Simulation summary

- Al₈Cu₃Ir [P422]: PET-OMAD-S (machine-learned potential) direction-averaged CLTE at room temperature 15.74 ppm/K, Grüneisen parameter at room temperature 2.018, Cp at room temperature 284.6 J/(mol K), entropy S at T = 298.15 K 364.8 J/(mol K)
- AlHF2 [C2/c]: DFT-PBEsol direction-averaged CLTE at room temperature 23.32 ppm/K, Grüneisen parameter at room temperature 0.815, Cp at room temperature 64.76 J/(mol K), entropy S at T = 298.15 K 59.28 J/(mol K)
- In3GaN4 [P-43m]: PET-OMAD-S (machine-learned potential) direction-averaged CLTE at room temperature 4.016 ppm/K, Grüneisen parameter at room temperature 0.764, Cp at room temperature 154.64 J/(mol K), entropy S at T = 298.15 K 172.88 J/(mol K)
- TiNb₂Al₉ [P3̄m1]: DFT-PBEsol direction-averaged CLTE at room temperature 11.49 ppm/K, Grüneisen parameter at room temperature 1.776, Cp at room temperature 275.4 J/(mol K), entropy S at T = 298.15 K 293.5 J/(mol K)
- Mg2SnSiO6 [R3]: PET-OMAD-S (machine-learned potential) direction-averaged CLTE at room temperature 8.774 ppm/K, in-plane (⊥ c) coefficient of linear thermal expansion at room temperature 4.334 ppm/K, c-axis coefficient of thermal expansion (CTE) at room temperature 17.66 ppm/K, Grüneisen parameter at room temperature 1.429, Cp at room temperature 178.5 J/(mol K), entropy S at T = 298.15 K 140.9 J/(mol K)
- LaY₃Se₄ [Pm3̄m]: DFT-PBEsol direction-averaged CLTE at room temperature 12.79 ppm/K, Grüneisen parameter at room temperature 1.937, Cp at room temperature 199.28 J/(mol K), entropy S at T = 298.15 K 308.72 J/(mol K)
- CaPtO₃ [Cmcm]: DFT-r2SCAN direction-averaged CLTE at room temperature 7.043 ppm/K, Grüneisen parameter at room temperature 1.311, Cp at room temperature 95.00 J/(mol K), entropy S at T = 298.15 K 89.10 J/(mol K) [experiment: Grüneisen parameter = 1.16 (291 K, expansion and compression by neutron powder diffraction)]
- Sc6In2CN [Fm-3m]: PET-OMAD-S (machine-learned potential) direction-averaged CLTE at room temperature 7.595 ppm/K, Grüneisen parameter at room temperature 1.157, Cp at room temperature 219.3 J/(mol K), entropy S at T = 298.15 K 258.2 J/(mol K)
- MgAl2B6 [R-3m]: DFT-r2SCAN direction-averaged CLTE at room temperature 8.295 ppm/K, Grüneisen parameter at room temperature 1.559, Cp at room temperature 139.77 J/(mol K), entropy S at T = 298.15 K 97.02 J/(mol K)
- AgBS₂ [I4̄2d]: DFT-r2SCAN direction-averaged CLTE at room temperature 6.982 ppm/K, Grüneisen parameter at room temperature 0.986, Cp at room temperature 81.24 J/(mol K), entropy S at T = 298.15 K 103.28 J/(mol K)
- B2 caesium iodide (CsI): DFT-PBEsol direction-averaged CLTE at room temperature 50.59 ppm/K, Grüneisen parameter at room temperature 2.163, Cp at room temperature 54.52 J/(mol K), entropy S at T = 298.15 K 123.06 J/(mol K) [experiment: linear thermal expansion coefficient = 50 10⁻⁶/K (298 to 323 K), Grüneisen parameter = 2 (298.15 K, thermodynamic), heat capacity = 51.9 J/(mol K) (298 K), standard entropy = 123 J/(mol K) (298 K)]
- LuOs2Si2 [I4/mmm]: DFT-PBEsol direction-averaged CLTE at room temperature 6.222 ppm/K, Grüneisen parameter at room temperature 1.556, Cp at room temperature 113.00 J/(mol K), entropy S at T = 298.15 K 151.35 J/(mol K)